First-principles data

compound  symmetry  system  experiment  functional  remark  result
Pd2AgZn  Fm-3m  at 4 GPa  -  DFT (PBEsol)  -  lowest Γ-point phonon frequency excluding acoustic modes (imaginary reported as negative) 155.5 cm⁻¹
GeS<sub>4</sub>Sc<sub>2</sub>  Pnma  -  -  r2SCAN meta-GGA  -  S rms displacement from equilibrium along a, ⟨u_a²⟩^(1/2), at 298 K 0.118 angstrom; S rms displacement from equilibrium along b, ⟨u_b²⟩^(1/2), at 298 K 0.095 angstrom; u<sub>rms</sub> of S along c at 298 K 0.106 angstrom
BiIn<sub>2</sub>Pd<sub>2</sub>  P4/mbm  -  -  r2SCAN meta-GGA  -  electric field gradient V<sub>zz</sub> at Pd -3.73 ×10²¹ V/m²; η<sub>Q</sub>(Pd) 0.22; Pd quadrupolar coupling magnitude 59.5 MHz; highest-frequency Pd NQR line 17.7 MHz; electric field gradient V<sub>zz</sub> at In -9.59 ×10²¹ V/m²; η<sub>Q</sub>(In) 0.92
AuZn<sub>3</sub>  P6<sub>3</sub>/mmc  -  -  HSE06 hybrid DFT  -  D(E) averaged from about 0.2 eV below to about 0.2 eV above E<sub>F</sub> 0.207 states/eV per atom
AsCuGeTe  Pmn2<sub>1</sub>  temperature: 300  -  HSE06 hybrid DFT  without scattering by electrons; metallic, and in good metals electrons carry most of the heat; the lattice part leaves out scattering by electrons, so may be too high  highest principal lattice thermal conductivity at room temperature from the Peierls–Boltzmann equation with the HSE06 hybrid functional 10.05 W m⁻¹ K⁻¹; Tr(κ<sub>L</sub>)/3 of the isotope-pure crystal at room temperature from the phonon Boltzmann equation with HSE06 8.67 W m⁻¹ K⁻¹; HSE06 lattice thermal conductivity in the a direction at room temperature from the phonon BTE 10.05 W m⁻¹ K⁻¹; κ<sub>L</sub> along b at room temperature (BTE, HSE06) 7.52 W m⁻¹ K⁻¹; HSE06 lattice thermal conductivity κ<sub>lat</sub> in the c direction at room temperature from the phonon Boltzmann equation 7.93 W m⁻¹ K⁻¹
alpha-stannous sulfide  -  (100) facet, outermost layer Sn, subsurface S, from the bulk band edges  surface electron affinity = 3.78 eV (orthorhombic (GeS-type, Pnma), (100) face, photoemission plus optical absorption)  HSE06 hybrid DFT  -  conduction band minimum below the vacuum level 3.46 eV
columbium (Nb)  Fddd  under 3 GPa  Nb (Im-3m) at ambient pressure: volume = 18.56 Å³/atom (diffraction)  MEAM (force field)  doubtful: it relaxed to a cell whose proportions differ from the given one's by over 8%  volume 17.7 A^3/atom
BaFeKMnO<sub>9</sub>PV  C2/m  -  -  r²SCAN+U  -  volume 15.1 A^3/atom